Q: What does SevenNet-0+D3(BJ) (machine-learned potential) give for C5H8N4O4 (Cc) (at 6 GPa) (remark: doubtful: it relaxed to a cell whose proportions differ from the given one's by over 8%)?
A: The cell volume per atom is 7.6 Å^3/atom.
In the lab, C5H8N4O4 (Cc) at ambient pressure shows a volume of 9.56 Å³/atom (293 K, diffraction).

Task: estimate the DFT (LDA) result for AlAsO4 (Cmcm).
Answer: cell volume per atom 10.1 Å^3/atom
When AlAsO4 (P3121) is measured, the volume is 13.66 Å³/atom (diffraction).

Task: estimate the DFT-PBEsol result for InTlK2I4 (P2/m, no. 10).
Answer: cell volume per atom 41.9 Å^3/atom

Task: estimate the r²SCAN+U result for LaNp2O6 (P-1).
Answer: μ_0M_s 0.47 T

Task: estimate the DFT-r2SCAN result for Sn7Mg12Sr2 (P-6, no. 174).
Answer: Bader volume averaged over Sr sites 22.0 Å3, Bader volume averaged over Mg sites 8.1 Å3 and Bader volume averaged over Sn sites 56.3 Å3

Q: What does r²SCAN+rVV10 give for a self-trapped hole (STH) in α-Hf(HPO4)2·H2O?
A: The polaron stabilization energy is 1.36 eV, the level position above the VBM is 3.42 eV, the distortion energy E_dist is 2.06 eV and the migration barrier is 0.57 eV.

Task: estimate the DFT-r2SCAN result for Rb4SiO4 (P-1, no. 2) (under uniaxial strain of -3% in the [100] direction, other dimensions fixed).
Answer: average nearest-neighbor distance ⟨dNN⟩ 2.126 Å, min. Rb–1NN distance 2.645 Å and distance from rubidium to the furthest atom in its first coordination sphere 3.033 Å

Task: estimate the r²SCAN+U result for CoLi6Br8 (Fm-3m, no. 225).
Answer: electron DOS effective mass 18 m₀, conduction band effective density of states Nc at 300 K 1.9e+21 cm⁻³, energy offset of the next same-spin conduction band 0.43 eV, mh* 2.0 m₀, density-of-states mass md* for holes 2.9 m₀ and effective DOS Nv (T = 300 K) 1.2e+20 cm⁻³

Task: estimate the optPBE-vdW result for Ta5Sc (P-62m, no. 189) (under 1 GPa pressure).
Answer: cell volume per atom 19.2 Å^3/atom

Task: estimate the PBEsol + spin-orbit coupling result for LaAu3In4 (P4/mmm).
Answer: intrinsic resistivity at 300 K 22.0 μΩ·cm

Q: What does r²SCAN+rVV10 give for Rh2NiSb3 (C2/m, no. 12)?
A: The computed energy band gap is 0.00 eV.

Task: estimate the DFT-r2SCAN result for Nb2WMo (P4/mmm).
Answer: shear modulus μ 79.7 GPa, elastic modulus 215 GPa, Poisson ratio 0.35, density ρ 11.5 g/cm^3, hydrostatic bulk modulus 236 GPa and elastic anisotropy (universal index) 0.59

Task: estimate the DFT-r2SCAN result for NbLuO3 (P1, no. 1).
Answer: cell volume per atom 12.4 Å^3/atom

Q: What does r²SCAN+U give for GaCo3Cu4O8 (R-3m, no. 166)?
A: The shear modulus μ is 72 GPa and the elastic modulus is 191 GPa.

Q: What does r²SCAN+rVV10 give for Pu2CaCl8 (C2/m, no. 12)?
A: The distance to the convex hull is 46 meV per atom, the crystal binding energy relative to isolated atoms is 4.38 eV/atom, the density ρ is 4.69 g/cm^3 and the energy of formation including the spin-orbit interaction is -2.532 eV/atom.

Task: estimate the r²SCAN and r²SCAN+rVV10 result for TeS2 (C2, no. 5).
Answer: max. EO coefficient rij 21.9 pm/V, maximum n³r 560 pm/V and max. EO figure of merit n³r/εr (εr parallel to the field) 45.7 pm/V

Q: What does r²SCAN+rVV10 give for C6H9AsO6 (R3c)?
A: The ab-plane effective electron mass is 13 m₀ and the effective electron mass in the c direction is 16 m₀.

Q: What does DFT-PBEsol give for a neutral vacancy on the Cu sublattice (VCu) (site 4 of 4) in Cu9Pd2Pt (P4/mmm, no. 123) (48 atoms/cell)?
A: The electronic DOS in a window of about ±0.4 eV centered on the Fermi energy is 0.441 states/eV per atom.

Task: estimate the DFT-r2SCAN result for PtPdTa (Ama2, no. 40).
Answer: magnitude of the Pd quadrupole coupling constant 80.4 MHz and max. NQR freq. (Pd) 24.1 MHz

Q: What does DFT-r2SCAN give for PtNiCoHf (Pmmm, no. 47)?
A: The density of states at the Fermi energy is 0.31 per eV per atom.

Q: What does r²SCAN+rVV10 with HSE06 band edges give for cubic DyNiSb(110) on a trigonal ZrS2(0001) substrate (remark: 4f levels left out)?
A: The VBM of DyNiSb relative to ZrS2 is 1.16 eV and the CBM of DyNiSb relative to ZrS2 is -0.08 eV.

Task: estimate the DFT-r2SCAN result for the CuNiSb2(10-10) surface (P-3m1, no. 164) (Sb termination above NiCu).
Answer: outward shift δz of outer Sb atoms with respect to mid-slab -0.17 Å

Q: What does r²SCAN+U give for PuTl3Rb3Br8 (R-3m, no. 166)?
A: The distance to the convex hull is 59 meV per atom and the density ρ is 4.67 g/cm^3.

Task: estimate the r²SCAN + spin-orbit coupling result for conduction electrons in UO5Se (P2_1/m, no. 11) (remark: The electrons are so heavy that they may hop rather than move in bands, which the calculation assumes).
Answer: peak τ-scaled power factor σS²/τ at 300 K 3.4 ×10¹⁰ W/(m K² s), peak τ-scaled power factor σS²/τ at 600 K 2.5 ×10¹⁰ W/(m K² s) and peak τ-scaled power factor σS²/τ at 900 K 2.0 ×10¹⁰ W/(m K² s)